First-principles data

cesium scandium manganese iodide (CsScMnI6) (space group P312, #149), (0001) in-plane biaxial strain of -1.5% / DFT-HSE06 / largest single-site spin moment (m_max) 4.510 μB
Sr2PtCu (space group R3m) / r2SCAN+rVV10 / unscreened Drude plasma energy 4.03 eV / smallest principal Drude plasma energy ħω_p 3.85 eV / quasi-static Q_LSPR (−ε1/ε2) at 633 nm 0.41 / absorptance averaged over the solar spectrum in the opaque limit 46 % / daylight transmittance of a 10 nm film 50 %
thallium actinium tin chloride (TlAcSn2Cl8) (space group P-1, #2) / r2SCAN+rVV10 / average Bader charge of Tl 0.75 e / average Bader charge of Ac 2.30 e / average Bader charge of Sn 1.31 e / average Bader charge of Cl -0.71 e
Ba3BiN (space group P63/mmc) / DFT-r2SCAN / shear modulus of elasticity 14 GPa / Young's modulus E 36 GPa
dysprosium nickel aluminum sulfide (Dy3NiAlS7) (space group P63, #173) / DFT-r2SCAN (remark: 4f levels left out) / computed minimum vertical gap between the valence and conduction bands 1.69 eV
rubidium lanthanum neptunium telluride (Rb3LaNp2Te6) (space group C2/m, #12) / r2SCAN+rVV10 / hole effective mass mh* at 8° from [100] 0.59 m₀ / b-axis hole effective mass 0.88 m₀ / hole eff. mass (8° from ab-plane normal) 2.4 m₀
P-421c Pd4S(100) on R-3 CaPtF6(01-12) / r2SCAN+rVV10 (remark: this method failed a lab check: work of separation) / interfacial work of separation 0.59 J/m^2
Mn2CoInC (space group P4/mmm) / DFT-r2SCAN / interband ε2 averaged over 800–2500 nm 28
MgRuIrO6 (space group P-31c) / DFT-r2SCAN / total DOS at the Fermi energy calculated with SOC 0.39 per eV per atom / E_coh (SOC) 4.84 eV per atom
barium bismuth platinum oxide (Ba2BiPtO6) (space group Fm-3m, #225) / DFT-r2SCAN / unscreened Drude plasma energy 3.30 eV / lowest plasmon energy 1.30 eV / width of the transparency window above the plasmon 0.25 eV / absorptance averaged over the solar spectrum in the opaque limit 64 % / daylight transmittance of a 10 nm film 62 % / interband ε2 averaged over 800–2500 nm 2.8
scandium zirconium tin carbide (Sc2Zr4Sn3C3) (space group C2/c, #15) / DFT-r2SCAN / Sn 5p-band center vs. EF (occupied states) -2.75 eV / C 2p PDOS per atom integrated over occupied states 3.3 / C 2p-band center vs. EF (occupied states) -3.00 eV
Rb2SrCaAs2 (space group P-4m2) / BEEF-vdW / mean atomic volume 38.8 Å3/atom
cadmium zinc sulfide (Cd3ZnS4) (space group P-43m, #215), S antisite on the Zn site, under the most favorable growth conditions for the defect / r2SCAN with HSE06 band edges / ΔEf(q = +3) with the Fermi energy at the VBM 1.46 eV / ΔEf(q = +2) with the Fermi energy at the VBM 1.16 eV / ΔEf(q = +1) with the Fermi energy at the VBM 1.36 eV / ΔEf(q = 0) with the Fermi energy at the VBM 2.21 eV / ΔEf(q = -1) with the Fermi energy at the VBM 3.92 eV / ΔEf(q = -2) with the Fermi energy at the VBM 6.00 eV
monoclinic Ga2O3, N–Ca defect pair (N_O–Ca_Ga) / DFT-r2SCAN (remark: Ca_Ga–N_O(+1) has rearranged away from the named sites; the host may rearrange around Ca_Ga–N_O(+1)) / charge-state transition level (3+/1+) referenced to the VBM 0.23 eV / charge-state transition level (1+/1-) referenced to the VBM 1.26 eV
lanthanum rhodium platinum germanide (La2RhPt3Ge4) (space group P-4m2, #115) / DFT-r2SCAN / d(log moment)/d(log volume) 2.55 / incompressibility K 138 GPa
niobium nickel silicide (Nb4Ni4Si7) (space group I4/mmm, #139) / DFT-r2SCAN / rms atomic displacement of niobium per Cartesian direction at 298 K 0.056 Å / rms atomic displacement of nickel per Cartesian direction at 298 K 0.065 Å / rms atomic displacement of silicon per Cartesian direction at 298 K 0.066 Å
Sc5Sb4Te (space group Immm) / G0W0 from r2SCAN / τe at 2 eV (G₀W₀) 3.6 fs / single-shot GW inelastic MFP of excited electrons at 2 eV 0.6 nm / single-shot GW inelastic MFP of excited electrons at 5 eV 0.8 nm / hot-hole lifetime at 2 eV (G0W0) 16.1 fs / hole λ_inel (2 eV, G₀W₀) 4.8 nm
B33 HfPt (space group Cmcm, #63) / rev-vdW-DF2 / mean atomic volume 18.6 Å3/atom [experimental value: HfPt (Pm-3m): volume 16.85 Å³/atom (diffraction)]
SrTiNb2N5 (space group P4/nbm) / DFT-r2SCAN / ρ 5.68 g/cm^3 / energy relative to competing phases 105 meV/atom / atomization energy per atom 6.06 eV per atom / density of states at the Fermi energy 0.38 per eV per atom
PbO (space group Pnma) / rVV10 / lowest zone-center optical phonon frequency (negative if imaginary) 15.96 cm⁻¹
iridium molybdenum silicide (Ir2MoSi) (space group P4/mmm, #123) / DFT-r2SCAN / unscreened Drude plasma energy 3.72 eV / smallest principal Drude plasma energy ħω_p 3.55 eV / absorptance averaged over the solar spectrum in the opaque limit 44 % / daylight transmittance of a 10 nm film 16 % / hyperbolic bandwidth 0.00 eV / interband ε2 averaged over 800–2500 nm 33
HfSeTe (space group P3m1) / rVV10 / lowest zone-center optical phonon frequency (negative if imaginary) 78.46 cm⁻¹
NiGeF6 (space group P-31c) / r2SCAN+U / max. phonon frequency 688 cm⁻¹ / mean phonon frequency 331 cm⁻¹ / ΘD from the first moment of the phonon DOS 635 K / maximum phonon gap width Δω_max 48 cm⁻¹ / vibrational zero-point energy 61.5 meV/atom / specific heat cv at 298 K 0.645 kJ/(kg K)
intermetallic CaSc4Pd5 (space group P4/mmm, #123) / DFT-r2SCAN / N_3d(EF) of Ca in states/(eV·Ca atom) 0.43 / N_3d(EF) of Sc in states/(eV·Sc atom) 0.64 / N_4d(EF) of Pd in states/(eV·Pd atom) 0.13
Sb3SBr7 (space group Cm, #8) / r2SCAN+rVV10 shifted to the HSE06 gap / refractive index in the long-wavelength limit 2.43 / optical permittivity ε_opt 5.90 / optical constant n at 589 nm 2.64 / zero-frequency electronic birefringence Δn(0) 0.193 / 589 nm birefringence 0.252 / direct absorption edge (α = 1 μm⁻¹) 2.84 eV
VRu3 (space group P63/mmc) / DFT-r2SCAN / DOS near EF (about ±0.2 eV) 1.336 states/eV per atom
SrCuSbOSe2 (space group P21/m, #11), vacancy on the Se sublattice, Wyckoff position 2e at (0.12, 0.25, 0.86) / DFT-HSE06 (remark: further charges may be stable) / charge-state transition level (2+/0) referenced to the VBM 0.91 eV / charge-state transition level (2+/0) under the CBM 0.95 eV
inverse spinel NiGa2O4 (space group Imma, #74) / r2SCAN+U / elastic constant C44 121 GPa / elastic constant C55 112 GPa / elastic constant C66 67.2 GPa
intermetallic Ta2TiCo9 (space group P-3m1, #164), (0001) in-plane biaxial strain of +3% / DFT-r2SCAN (remark: without LO-TO splitting) / highest-frequency Γ mode without LO–TO splitting 286 cm⁻¹
wurtzite GaN (space group P63mc), As on N's site next to In on Ga's site / DFT-r2SCAN / charge-state transition level (1+/0) referenced to the VBM 0.12 eV
lanthanum zinc antimonide (La2ZnSb) (space group Amm2, #38) / r2SCAN+rVV10 / average Bader volume of La 27.1 Å^3 / average Bader volume of Zn 26.8 Å^3 / average Bader volume of Sb 36.8 Å^3
cubic platinum (110) on top of cubic germanium (111), fit 4 / r2SCAN+rVV10 with HSE06 band edges (remark: this method failed a lab check: a barrier's change between two metals on one substrate) / Schottky barrier to the conduction band 0.663 eV / Schottky barrier to the valence band 0.00826 eV [experimental value: Pt on Ge: Schottky barrier for electrons 0.58 eV (n-type, I-V)]